Computed values

Crystal; Symmetry; Theory; Remark; Energy of formation [eV/atom]; observed
ordered ZnSe0.8S0.2; #160; r²SCAN; -; -0.87; -
KNa(SH)2; C2/m; r2SCAN+rVV10; -; -0.86; -
ordered YAl0.5Ga0.5WO6; #147; mBEEF; doubtful: it includes the strain energy of another functional's geometry; -2.77; -
CuPt2SnO7; #2; r2SCAN+U; -; -1.00; -
HgZn2In4Se9; #156; r2SCAN+rVV10; -; -0.60; -
NiCO4; P21; r2SCAN+U; -; -1.15; -
La2B3Cl; #187; r²SCAN; -; -1.05; -
CeVSbO6; P-31c; r2SCAN+U; -; -2.60; -
CeHg2In3Cl6; C2/m; r2SCAN+U; -; -1.32; -
YB2C; #55; MS-B86bl; doubtful: it includes the strain energy of another functional's geometry; -0.58; -
La2CoIrN; #123; r²SCAN; -; -0.76; -
PbSi8C; #160; PET-OMat-S (machine-learned potential); -; 0.36; -
NaAlSnS4; #82; r²SCAN; -; -1.02; -
KNOF2; #62; SevenNet-0 (machine-learned potential); doubtful: it relaxed to a cell whose proportions differ from the given one's by over 8%; -1.38; -
CaGaH5; #4; r²SCAN; -; -0.25; -
LiAcMn2H8; #148; r²SCAN; -; -0.32; -
Pt2Zn; #227; DFT-LDA; -; 0.10; -
Ba4NBr3; #31; r2SCAN+rVV10; -; -1.66; -
CsRbSe; #129; DFT-LDA; -; -1.28; -
Ag3BiSe4; #215; PET-MAD-S 1.6 (machine-learned potential); -; -0.09; -
Y3PdHg2; #164; OFR2; -; -0.65; -
NbInPb; #63; r²SCAN; -; 0.18; -
Hf2GaB6; #191; GGA-PBEsol; -; -0.49; -
PtAuIn2; #164; r²SCAN; -; -0.47; -
Ir2Cu3Al3; #189; optB88-vdW; -; -0.47; -
Ca2Pt2Bi3; C2/m; r2SCAN+rVV10; -; -0.61; -
B2 PtAl; Pm-3m; RPA@r2SCAN; -; -0.95; PtAl (P213): formation enthalpy -199.9 kJ/mol (quoted from the de Boer and Pretorius compilations)
Au2CuAl; P4/mmm; r²SCAN; -; -0.24; -
Sc4N2Se3; #12; r²SCAN; -; -2.01; -
HfCu2Ga3; #65; r²SCAN; -; -0.24; -
AcBi3S6; #11; r²SCAN; -; -0.93; -
hexagonal ZIS; #164; PBEsol+D3(BJ); doubtful: it includes the strain energy of another functional's geometry; -0.67; -